r²SCAN predicts that Ba2MnS3F2 [Pnma] has an average electron effective mass of 11.00 mₑ.
r2SCAN and HSE06 predicts that BiTiRuO6 [P312] has an ε(0) of 55.4.
r2SCAN+D3(BJ) gives CSe2 [P42/mnm] (at 1 GPa) (remark: doubtful) an average electron effective mass of 0.81 mₑ.
r2SCAN+U gives CoMnF6 [C2/c] a ΔEf of -2.45 eV/atom.
r²SCAN gives the (103) facet of La6Sn3O2 [I4/mmm] (Sn-terminated, with 2 La beneath) a surface energy σ of 0.91 J m-2.
r2SCAN+SOC gives Ag2Hg7P8I6 [C2/m] an energy separation of the spin-split valence bands of 0.00 meV, an α (VB spin splitting) of 0.00 eV Å, a spin-splitting energy ΔE (CB) of 0.00 meV and a SOC-induced spin-splitting parameter α (conduction band) of 0.00 eV Å.
PBEsol gives Pt3Pd3Ge2Si [Amm2] a volume per atom of 14.6 Å3/atom.
r2SCAN+U gives SrFeIrO5 [P-1] an incompressibility of 92 GPa.
r²SCAN gives Ca2PdSn [Amm2] a ΔEf of -0.67 eV/atom.
r2SCAN, with independent particles gives Ni2CuSi4 [R-3m] a k_film(193 nm) of 2.39 and a n (film, λ = 193 nm) of 1.65.
r²SCAN predicts that Ta3AlC2 MAX phase has a resistivity ρ at 300 K of 26.0 uOhm cm.
r²SCAN predicts that Mg5AuIn4 [P4/mmm] has a wavelength of the reflectance dip of 480 nm and a dip reflectivity R_dip of 77 %.
HSE06 gives Ba4ZnCd [P4/nmm] (2 + 2 superlattice) a calculated band-gap energy of 0.00 eV.
r2SCAN+SOC gives holes in HfTi2Ni4Sb4 [I-42m] (remark: The undoped crystal's own electrons and holes change the coefficient by 10 μV/K or more up to 10¹⁸ per cm³ at 600 K and up to 10¹⁹ at 900 K, and the second set's often at heavier doping and lower temperature too. Those values, of which some even have their sign reversed, hang on the gap, and on giving electrons and holes the same relaxation time. HSE06 gives these bands a gap of 0.88 eV) a max. power factor/τ (T = 300 K) of 34 ×10¹⁰ W/(m K² s), a max. power factor/τ (T = 600 K) of 58 ×10¹⁰ W/(m K² s) and a max. power factor/τ (T = 900 K) of 65 ×10¹⁰ W/(m K² s).
r2SCAN+U gives Mn(SeO3)2 (manganese(IV) selenite) [P21/c] a d(log moment)/d(log volume) of 0.14 and a bulk modulus B of 36.3 GPa.
optB88-vdW predicts that LuAgSSe [R-3m] has a volume per atom of 22.8 Å3/atom.
r2SCAN+U gives Ba2Ni(BO3)2 [R-3m] a calculated direct gap Eg^dir of 4.02 eV.
r²SCAN gives ordered Cu3In0.5Al0.5 [P-6m2] a ρph(300 K) in the ab plane of 5.733 uOhm cm, an e-ph resistivity at 300 K (I ∥ c) of 3.990 uOhm cm, an e-ph coupling constant of 0.291 and a mean free path le of conduction electrons at 300 K of 17.45 nm.
r²SCAN gives SrMg2Rh2B [P4/mmm] an average Bader charge of Sr of 1.25 e, an average Bader charge of Rh of -1.38 e and an average Bader charge of B of -0.23 e.
r2SCAN+rVV10 gives C11H14ClN3O2S [P-1] a C24 of -0.8 GPa, a C25 of 0.5 GPa, a C26 of -0.1 GPa, a C34 of 0.2 GPa, a C35 of -0.3 GPa and a C36 of 2.4 GPa.
PBEsol predicts that Pd4Bi3 [I4/mmm] has a volume per atom of 19.6 Å3/atom.
r²SCAN predicts that Ni7Pt4Ge [Cm] has a total DOS at the Fermi energy calculated with SOC of 0.83 per eV per atom.
r2SCAN+rVV10 predicts that ordered Hf0.5Zr0.5Cl4 [I-4m2] has a volume per atom of 22.3 Å3/atom.
HISS gives In3B2P2As3 [Cm] a DOS within ~0.4 eV of EF of 0.009 states/eV per atom.
r2SCAN+U predicts that Ti4O5 [I4/m] has a hole eff. mass (ab plane) of 18 mₑ and a hole effective mass along the c axis of 0.70 mₑ.
r2SCAN+rVV10 predicts that 1T-chromium ditelluride [P-3m1] has a Re εr at 633 nm wavelength of 5.1 and an Im(ε) at 633 nm of 7.4.
PBEsol gives zinc-blende ZnSe [F-43m] a volume per atom of 22.4 Å3/atom. When ZnSe (F-43m) is measured, the volume is 22.76 Å³/atom (diffraction).
r2SCAN+U and HSE06 predicts that Cu2GaCrO4 [P-3m1] has a strongest IR peak position of 501 1/cm, an infrared intensity IIR of the strongest IR-active phonon of 1816 km/mol, a total IR intensity of 4281 km/mol and an ωLO,max of 771 1/cm.
r2SCAN+U predicts that AgCu3Co4O12 [Im-3] has an EFG Vzz (Co) of -1.30 ×10²¹ V/m², an EFG asymmetry parameter η at the Co site of 0.47, a Co quadrupolar coupling magnitude of 13.2 MHz, a highest nuclear quadrupole resonance frequency of cobalt of 2.76 MHz, an EFG Vzz (O) of -10.9 ×10²¹ V/m² and an EFG asymmetry parameter η at the O site of 0.12.
r²SCAN gives V2MnCo9 [P4/mmm] a total magnetic moment per atom of 1.11 μB per atom.
r²SCAN predicts that LaIrCuGa2 [P4/nmm] has a shear modulus μ of 51.1 GPa, an elastic modulus of 132 GPa, a ν of 0.29, a crystal density of 9.57 g/cc, a bulk modulus B of 107 GPa and a Ranganathan–Ostoja-Starzewski anisotropy index of 0.22.
r2SCAN+rVV10 predicts that SnS6 [P-1] has a ΔEf of -0.20 eV/atom.